Calculated properties

Compound  Space group  System  Theory  Remark  Result  experiment
alpha-scandium  -  -  PET-OMAD-S (machine-learned potential)  -  minimum optical phonon frequency ω_min at the Γ point (imaginary modes negative) 137.1 cm^-1  -
CdPd2HfSb2  I-42d  -  r2SCAN  -  density ρ 9.56 g/cm3; atomization energy per atom 4.05 eV per atom; density of states at the Fermi level 0.029 per eV per atom  -
MoSi2-type Hf2Cu  I4/mmm  -  PBEsol  -  cell volume per atom 18.1 Å3/atom  volume 18.64 Å³/atom (diffraction)
ZrInN2  P4/mmm  1 + 1 superlattice  PBEsol  -  (ρλ)_c 12.76 10⁻¹⁶ Ω m²  -
LiPd  P-6m2  +1.5% biaxial strain in the (10-10) plane  PET-OMAD-S (machine-learned potential)  -  E_strained − E_unstrained 2.915 meV/atom; ⟨σ∥⟩ (tension positive) 2.305 GPa  -
BiYXe2F6  Fm-3m  -  HSE06  -  calculated Eg^dir 6.12 eV  -
Zr3Co  Cmcm  -  r2SCAN, from the Fermi surface  -  mean free-carrier plasma frequency ωpl 1.99 eV  -
ZnMgSe2  R-3m  -2.4% [0001] uniaxial strain  PBEsol  -  cell volume per atom 19.1 Å3/atom  -
Al3AgTe5  P21  -  r2SCAN  -  density ρ 4.83 g/cm3; energy above the lowest-energy combination of other phases 4 meV/atom; atomization energy per atom 3.28 eV per atom  -
body-centered cubic elemental tantalum  -  P = 1.5 GPa  PBEsol  -  cell volume per atom 17.6 Å3/atom  Ta (Im-3m) at ambient pressure: volume 18.01 Å³/atom (diffraction)
BiNaSb2Te2  P3m1  -  r2SCAN  -  cell volume per atom 31.9 Å3/atom  -
CaCdSe4C4N4  C2  -  HSE06  -  calculated band gap 3.51 eV  -
Co2MgNa4O7  C2  -  r2SCAN+U  -  highest magnetic moment on any atom 2.95 μB; magnetic polarization J 0.00 T; E(lowest non-FM order) − E(FM) -92 meV per magnetic atom  -
VNiLiF7  C2  -  r2SCAN+U  -  E(lowest non-FM order) − E(FM) -6 meV per magnetic atom  -
kalininite (zinc thiochromite)  -  -  r2SCAN  -  ΔEf -1.07 eV per atom  -
zincblende aluminium antimonide  -  -  WC  -  electron effective mass m* 0.33 m0  electron mass 0.3 m_e (optical)
BiLiO2  P2/c  -  HSE06  -  calculated Eg^dir 3.50 eV  -
cesium dititanate  Fdd2  -  r2SCAN+U  -  ΔEf -2.78 eV per atom  -
lead tin tetrafluoride  R-3m  -  HSE06  -  calculated Eg^dir 4.57 eV  PbSnF4 (fluorite, Fm-3m): band gap 3.5 eV (quenched to room temperature)
manganese thiophosphate  C2/m  nanosheet, 2-layer stack  r2SCAN+rVV10  not the ground state  energy of cleavage 0.27 J/m²  -
FeYN2  Pnma  -  r2SCAN  -  highest magnetic moment on any atom 3.08 μB; magnetic polarization J 0.00 T; E(lowest non-FM order) − E(FM) -352 meV per magnetic atom  -
Eu2C6HS  P3m1  -  r2SCAN  -  highest magnetic moment on any atom 6.73 μB; magnetic polarization J 1.21 T; abs((N_↑ − N_↓)/(N_↑ + N_↓)) at EF 29 %; E(lowest non-FM order) − E(FM) 5 meV per magnetic atom  -
ZnCrF5  C2/c  -  r2SCAN  -  largest altermagnetic band splitting 0.07 eV; mean altermagnetic band splitting 0.014 eV; energy of the lowest non-altermagnetic order relative to the lowest altermagnetic order 0.0 meV per magnetic atom  -
cristobalite-type boron orthophosphate  -  -  r2SCAN+rVV10  -  G_VRH 66.30 GPa; polycrystalline Young's modulus (Hill) 149.3 GPa; elastic constant C11 159.9 GPa; elastic constant C12 -37.12 GPa; elastic constant C13 55.05 GPa  -
Lu2LiKTe4  R-3m  -  HSE06  -  calculated Eg^dir 3.01 eV  -
IrPtLi2Te4  P-3m1  -  r2SCAN  -  calculated band gap 0.00 eV  -
Ga2Co2Mn4C  I4/mmm  -  r2SCAN  -  calculated band gap 0.00 eV  -
CoTlO2  I-42d  -  r2SCAN+U  -  net spin moment 0.00 μB per atom  -
SnPO3F  P-3  -  r2SCAN+rVV10  -  net spin moment 0.00 μB per atom  -
Mo2Zr2CN  I-4m2  -  PBEsol  -  elastic constant C33 198.8 GPa; elastic constant C44 81.27 GPa; Drude plasma energy ħω_p averaged over directions 3.082 eV; Drude plasma frequency for light polarized along c 2.496 eV; product of resistivity and electron mean free path, averaged over directions 13.14 10⁻¹⁶ Ω m²; basal-plane ρλ 11.28 10⁻¹⁶ Ω m²  -
Mo2WRu  Fm-3m  -  PBEsol  -  minimum optical phonon frequency ω_min at the Γ point (imaginary modes negative) -58.84 cm^-1  -
PtGa2WO6  Cmmm  -  r2SCAN  -  density ρ 9.87 g/cm3; energy above the lowest-energy combination of other phases 394 meV/atom; atomization energy per atom 5.21 eV per atom; density of states at the Fermi level 0.21 per eV per atom  -